DFT results

| formula | space group | system | theory | remark | result | experiment |
|---|---|---|---|---|---|---|
| Cu3AlS4 | I-42m | +1.5% uniaxial strain along [001] | GGA-PBEsol | - | lowest optical phonon frequency at Γ (imaginary shown as negative) 94.17 cm⁻¹ | - |
| ordered Ag2In0.5Ga0.5 | Cmcm | - | r²SCAN | - | Ag 4d partial density of states at the Fermi level per eV per Ag atom 0.038; In 5s partial density of states at the Fermi level per eV per In atom 0.089; In 5p partial density of states at the Fermi level per eV per In atom 0.37; Ga 4s partial density of states at the Fermi level per eV per Ga atom 0.093; Ga 4p partial density of states at the Fermi level per eV per Ga atom 0.26 | - |
| TmCuAs2 | P4/nmm | - | r²SCAN | - | real dielectric function ε1(633 nm) 2.8; imaginary part of the relative permittivity at 633 nm 13 | - |
| V8Au | I4/mmm | - | PET-OMat-S (machine-learned potential) | - | lowest optical phonon frequency at Γ (imaginary shown as negative) 107.0 cm⁻¹ | - |
| SrRuPdGe2 | I-4m2 | - | r²SCAN | metallic, and in good metals electrons carry most of the heat | electronic heat conductivity λe at 300 K by the Wiedemann–Franz–Lorenz law 40 W m-1 K-1; B/G ratio 1.53; speed of longitudinal sound waves 4.64 km s⁻¹; transverse sound velocity 2.74 km s⁻¹; Debye sound velocity vD 3.04 km s⁻¹; T_Debye 336 K; minimal lattice thermal conductivity (k_min) 0.78 W m-1 K-1 | - |
| Si0.49Y0.3Al0.21O1.313N0.288 glass | - | - | r2SCAN+rVV10 | a learned potential made the glass | specific heat capacity in the harmonic approximation at 100 K 0.213 kJ/(kg K); specific heat capacity in the harmonic approximation at 150 K 0.337 kJ/(kg K); specific heat capacity in the harmonic approximation at 200 K 0.441 kJ/(kg K); specific heat capacity in the harmonic approximation at 250 K 0.525 kJ/(kg K); specific heat capacity in the harmonic approximation at 300 K 0.594 kJ/(kg K); specific heat capacity in the harmonic approximation at 400 K 0.692 kJ/(kg K) | - |
| Cs2ScPu3O12 | R-3m | - | r²SCAN | - | energy above hull (E_hull) 48 meV per atom; cohesive energy 5.43 eV/atom; volumetric mass density 6.38 g/cm3; formation energy with SOC -2.786 eV/atom | - |
| SnO2–ZnO glass (56 mol% SnO2, 44 mol% ZnO) | - | - | r2SCAN+rVV10 | a learned potential made the glass | specific heat capacity in the harmonic approximation at 500 K 0.478 kJ/(kg K); specific heat capacity in the harmonic approximation at 600 K 0.493 kJ/(kg K) | - |
| ordered Mg0.25Zn0.75O | Pmn2_1 | - | evGW0 | - | calculated band gap 4.22 eV | Mg0.25Zn0.75O (alloy, P63mc): band gap 3.83 eV (film, optical absorption) |
| Cs2RbTlF4 | P2/m | - | r²SCAN | - | energy spacing of the two uppermost valence bands 1.11 eV | - |
| InF2 | C2/c | - | r2SCAN+SOC | - | undoped electrical conductivity over relaxation time along the best-conducting direction at 900 K 0.0017 ×10¹⁸ per Ω m s; undoped electrical conductivity normalised by relaxation time τ (second principal axis, 900 K) 0.0012 ×10¹⁸ per Ω m s; undoped σ/τ along the least conducting axis at 900 K 0.0012 ×10¹⁸ per Ω m s | - |
| amorphous As29Ge22Sb10Te39 | - | - | r2SCAN+rVV10 | a learned potential made the glass; this method failed its lab check; its conductivities tend to be low | Allen–Feldman κ at 600 K 0.148 W m-1 K-1 | - |
| FeAuF6 | R-3 | - | r2SCAN+U | - | DOS effective mass md* of the conduction band 7.1 mₑ; effective density of states in the conduction band at 300 K 4.7e+20 cm^-3; gap to the next-higher conduction band in the same spin channel 0.19 eV; energy distance to the bottom of the conduction band of opposite spin 1.41 eV; effective mass (holes) 2.2 mₑ; mdh* 3.8 mₑ | - |
| MgSiF6 | P-31c | - | r2SCAN shifted to the HSE06 gap | - | zero-frequency electronic refractive index 1.38; electronic part of the relative permittivity (εel) 1.90; real refractive index (589 nm) 1.38; birefringence Δn at long wavelengths 0.001; Δn(589 nm) 0.001; Abbe no. 160 | - |
| defect chalcopyrite ZnGa2S4 | - | - | G0W0 from r2SCAN (with r2SCAN's spin-orbit coupling added) | - | calculated direct QP gap (G₀W₀+SOC) 3.95 eV; lowest direct bandgap relative to the fundamental bandgap (one-shot GW with spin-orbit interaction) 0.00 eV | - |
| TiSi2Se6 | P-31m | - | r²SCAN | - | formation enthalpy -0.48 eV/atom | - |
| La2InCuSi2 | P-6m2 | - | GGA-PBEsol | - | bulk modulus 79 GPa | - |
| La6Ga11TaO28 | C2 | - | r²SCAN | - | formation enthalpy -2.75 eV/atom | - |
| Re(0001)/RhSi(001) interface | - | - | r2SCAN+rVV10 | - | work of separation 4.15 J/m²; work of adhesion (capped at twice the metal surface energy) 4.15 J/m²; θc 73 °; interfacial spacing d 1.99 Å | - |
| Sr2TiTaO6 | P-1 | - | HSE | - | maximum absolute local magnetic moment on Ti (atomic-sphere integration) 0.66 μB | - |
| Sr2MgBiP | Cmc21 | holes | r2SCAN+SOC | The undoped crystal's own electrons and holes change the coefficient by 10 μV/K or more up to 10¹⁸ per cm³ at 900 K, and the second set's often at heavier doping and lower temperature too. Those values hang on the gap, and on giving electrons and holes the same relaxation time. r2SCAN usually makes a gap too narrow. HSE06 gives these bands a gap of 0.95 eV | max. power factor/τ (Seebeck magnitude ≥ 100 μV/K, T = 300 K) 2.3 ×10¹⁰ W/(m K² s); max. power factor/τ (Seebeck magnitude ≥ 100 μV/K, T = 600 K) 10 ×10¹⁰ W/(m K² s) | - |
| ZrIn31Sn16S16 | P2 | - | r2SCAN+rVV10 | - | volumetric mass density 5.18 g/cm3; formation energy with respect to competing phases 119 meV per atom; cohesive energy 3.30 eV/atom; density of states at the Fermi level 0.01 per eV per atom | - |
| RuGa | C2/m | - | r²SCAN | - | ratio of absorption cross-section to particle volume for a small sphere suspended in water at wavelengths of 400 to 700 nm 13 μm²/μm³; ratio of absorption cross-section to particle volume for a small sphere suspended in water at wavelengths of 700 to 1350 nm 3.7 μm²/μm³ | - |
| Fe3Se8 | R-3 | - | r2SCAN, with independent particles | - | thin-film extinction coefficient (k) at λ = 193 nm 1.40; thin-film refractive index (n) at λ = 193 nm 1.96 | - |